{"compound": "BeAlCrO4", "space_group": "C2/m", "method": "PBE", "calculated Eg^dir [eV]": 1.60}
{"compound": "Lu2SnTe4", "space_group": "Pnma", "method": "r2SCAN+rVV10", "mass per unit volume [g/cm3]": 7.20, "formation energy with respect to competing phases [meV atom⁻¹]": 46, "crystal binding energy relative to isolated atoms [eV atom⁻¹]": 4.38}
{"compound": "ScCo2Ge", "space_group": "Fm-3m", "method": "PBE", "total magnetic moment per atom [Bohr magnetons per atom]": 0.26}
{"compound": "InGaSeTe", "space_group": "P-6m2", "system": "Sn substituting for Ga, under -0.5% of biaxial strain in the (0001) plane (on the ordered crystal's own axes), 1 in 8", "method": "PBE+D3(BJ)", "remark": "doubtful: the moment doesn't fit the electron count, so bands are partly filled on this k-mesh", "net spin magnetic moment per cell [μ_B]": 0.666, "highest spin magnetic moment among all atomic sites [μ_B]": 0.085}
{"compound": "antifluorite Li2Te", "space_group": "Fm-3m", "system": "uniaxially strained by +1.2% along [111]", "method": "PET-OMAD-S+D3(BJ) (machine-learned potential)", "ΔE vs. the undeformed cell [meV atom⁻¹]": 0.499, "stress along the uniaxial loading direction (positive for tension) [GPa]": 0.627}
{"compound": "LiLaP2Se6", "space_group": "R3", "system": "gap: HSE06, wavelength: 589, thickness: 500", "method": "r2SCAN+D4", "calculated Kane energy EP of the lowest direct interband transition [eV]": 0.06}
{"compound": "CuAl3", "space_group": "Pm-3m", "method": "LDA", "near-Fermi-level density of states (DOS, window half-width ≈ 0.2 eV) [states/eV per atom]": 0.345, "average vF [10⁵ m/s]": 12.87}
{"compound": "LiCuO2", "space_group": "R-3m", "method": "r2SCAN", "formation energy with respect to competing phases [meV atom⁻¹]": 20}
{"compound": "ZnBe2O3", "space_group": "Cmc21", "method": "HSE06 with spin-orbit coupling", "HSE06 band-gap energy (SOC included) [eV]": 5.81, "HSE06 spin splitting at the valence band maximum [meV]": 2, "CB-edge spin splitting Δc from HSE06 [meV]": 0.000, "αR (CBM, HSE06) [eV Å]": 0.00, "valley splitting at the valence band maximum (HSE06) [meV]": 2, "Eg^dir − Eg (HSE06+SOC) [eV]": 0.02}
{"compound": "Ru2AlSi", "space_group": "Fm-3m", "method": "r2SCAN", "total magnetic moment per atom [Bohr magnetons per atom]": 0.00}
{"compound": "Li2TlDyO4", "space_group": "I-4m2", "method": "r2SCAN", "remark": "4f moments left out", "total magnetic moment per atom [Bohr magnetons per atom]": 0.00}
{"compound": "LiLuO2", "space_group": "Pnma", "method": "r2SCAN", "mass per unit volume [g/cm3]": 7.54, "formation energy with respect to competing phases [meV atom⁻¹]": -27, "crystal binding energy relative to isolated atoms [eV atom⁻¹]": 6.04}
{"compound": "Mg4MnO5", "space_group": "I4/m", "method": "r2SCAN", "bulk elastic modulus [GPa]": 165}
{"compound": "CaRuB", "space_group": "P4/nmm", "method": "r2SCAN", "formation energy [eV atom⁻¹]": -0.36}
{"compound": "Ti2AlC MAX phase", "system": "biaxially strained by -1% in the (0001) plane", "method": "CHGNet 0.3.0 (machine-learned potential)", "atomic volume [Å³ per atom]": 13.8}
{"compound": "Y2FeMoO7", "space_group": "Imma", "system": "u: 6.8, double counting: following, kelvin: 600", "method": "PBEsol+DMFT at 600 K with U = 6.8 eV", "magnetic-ion share of the DMFT DOS at the gap edge where that share is smaller (0 if gapless or if a wide band sets the gap) [%]": 0.0}
{"compound": "Rb2TlInSe4", "space_group": "I-42m", "method": "r2SCAN+rVV10", "formation energy [eV atom⁻¹]": -0.96}
{"compound": "AcCdSb", "space_group": "P63/mmc", "method": "r2SCAN", "mass per unit volume [g/cm3]": 8.26, "formation energy with respect to competing phases [meV atom⁻¹]": 324, "crystal binding energy relative to isolated atoms [eV atom⁻¹]": 3.07, "density of states at the Fermi energy [per eV per atom]": 0.28}
{"compound": "elpasolite Rb2KLuF6", "space_group": "Fm-3m", "method": "r2SCAN", "occupied Rb p-band center [eV]": -8.58, "offset of the lower fluorine p-band edge above the upper rubidium p-band edge [eV]": 5.88}
{"compound": "HfTi8C", "space_group": "R3m", "method": "r2SCAN", "formation energy [eV atom⁻¹]": -0.18}
{"compound": "Li2SeCl6", "space_group": "P-31m", "method": "r2SCAN", "calculated bandgap [eV]": 2.56}
{"compound": "Cr2VO6", "space_group": "P42/mnm", "method": "r2SCAN+U", "site magnetic moment (max.) [μ_B]": 2.09, "magnetisation μ0M [T]": 0.67, "magnitude of the spin polarisation P at the Fermi energy [%]": 100}
{"compound": "LiScS2", "space_group": "R-3m", "system": "uniaxially strained by +2.25% along [1-100]", "method": "PET-MAD-S 1.6 (machine-learned potential)", "atomic volume [Å³ per atom]": 18.2}
{"compound": "ZnSe", "system": "biaxially strained by +1% in the (110) plane", "experiment": "unstrained ZnSe (F-43m): volume = 22.76 Å³/atom (diffraction)", "method": "PET-MAD-S 1.6 (machine-learned potential)", "atomic volume [Å³ per atom]": 23.0}
{"compound": "BaH(BH4)", "space_group": "P63mc", "method": "r2SCAN, static, by perturbation theory", "d_powder(ω = 0) [pm/V]": 1.46, "static-limit second-order nonlinear coefficient d for identical polarisations at the optimum orientation [pm/V]": 3.57}
{"compound": "CeCl2F6", "space_group": "Cm", "method": "r2SCAN", "total magnetic moment per atom [Bohr magnetons per atom]": 0.00}
{"compound": "HfTaNbC3", "space_group": "I4mm", "method": "MS2", "near-Fermi-level density of states (DOS, window half-width ≈ 0.2 eV) [states/eV per atom]": 0.302}
{"compound": "HfZr3Si4", "space_group": "Pmmm", "method": "PET-OMAD-S (machine-learned potential)", "min. optical phonon freq. at Γ (imag. as negative) [1/cm]": -59.11}
{"compound": "Ba5Fe11O20(BO3)", "space_group": "R3", "method": "r2SCAN", "site magnetic moment (max.) [μ_B]": 3.83, "magnetisation μ0M [T]": 0.10, "lowest energy among non-FM spin configurations, referenced to FM [meV per magnetic atom]": -434}
{"compound": "BiThTe", "space_group": "P4/nmm", "method": "vdW-DF-cx", "formation energy [eV atom⁻¹]": -0.94}
{"compound": "HfAu2Al", "space_group": "Fm-3m", "method": "TPSS", "near-Fermi-level density of states (DOS, window half-width ≈ 0.2 eV) [states/eV per atom]": 0.303}
{"compound": "CsK2FeO4", "space_group": "Fmm2", "method": "r2SCAN+U", "formation energy [eV atom⁻¹]": -1.50}